DFT results

[LDA] trigonal intermetallic PtAgCu2Al6 (P3m1): density of states N(E) averaged over approximately E_F ± 0.2 eV = 0.292 states/eV per atom
[LDA+SOC] rhombohedral intermetallic Zr2W3Al (R-3m): density of states N(E) averaged over approximately E_F ± 0.2 eV = 0.923 states/eV per atom
[HSE06] tetragonal manganese aluminum boride (MnAl2B2) (P4/mbm): density of states N(E) averaged over approximately E_F ± 0.2 eV = 0.229 states/eV per atom, spin polarization P close to the Fermi level = -32.90 %, maximum spin magnetic moment on a single atom = 3.008 μ_B
[HSE12s] monoclinic AgGeSeS2 (C2/m), under biaxial strain of +1.5% in the (001) plane: density of states N(E) averaged over approximately E_F ± 0.2 eV = 0.529 states/eV per atom
[LDA] Pt2Mo-type Ni2V, under biaxial strain of +1.2% in the (001) plane: density of states N(E) averaged over approximately E_F ± 0.2 eV = 0.900 states/eV per atom, mean Fermi speed = 3.390 10⁵ m/s
[PBEsol] cubic intermetallic ZrNbMoIr (F-43m): density of states N(E) averaged over approximately E_F ± 0.2 eV = 0.449 states/eV per atom, mean Fermi speed = 3.631 10⁵ m/s, G_VRH = 100.4 GPa, polycrystalline Young's modulus (Hill) = 262.5 GPa, elastic stiffness constant C11 = 406.1 GPa, elastic stiffness constant C12 = 137.0 GPa
[r2SCAN] CaLiGa3 (I-4m2), -4.5% uniaxial strain along [100], other dimensions held: density of states N(E) averaged over approximately E_F ± 0.2 eV = 0.333 states/eV per atom, energy difference ΔE with respect to the unstrained lattice = 12.78 meV per atom, uniaxial normal stress (compression negative) = -4.610 GPa
[LDA] hexagonal manganese ditelluride (P6_3mc), lattice parameters set to TiTe2 values: density of states N(E) averaged over approximately E_F ± 0.2 eV = 0.694 states/eV per atom, spin polarization P close to the Fermi level = 6.17 %, maximum spin magnetic moment on a single atom = 3.073 μ_B [expt.: unstrained MnTe2 (Pa-3): ordered moment 4.28 μB (for Mn, 4 K, neutron diffraction)]
[PBEsol] hexagonal magnesium copper gallium germanide (Mg3CuGa3Ge2) (P-62m): density of states N(E) averaged over approximately E_F ± 0.2 eV = 0.299 states/eV per atom
[optPBE-vdW] rhombohedral strontium selenide (Sr4Se3) (R-3m): density of states N(E) averaged over approximately E_F ± 0.2 eV = 0.211 states/eV per atom
[SOGGA11] Ba2NdRuO6 (Fm-3m) (remark: doubtful): density of states N(E) averaged over approximately E_F ± 0.2 eV = 0.963 states/eV per atom, maximum spin magnetic moment on a single atom = 2.250 μ_B [expt.: Ba2NdRuO6 (P21/c): ordered moment 2.3 μB (powder, for Nd, 7 K, neutron diffraction)]
[HLE17] monoclinic PbSi3C3Sn (Pm), lattice parameters set to GeSi3C3Sn values: density of states N(E) averaged over approximately E_F ± 0.2 eV = 0.181 states/eV per atom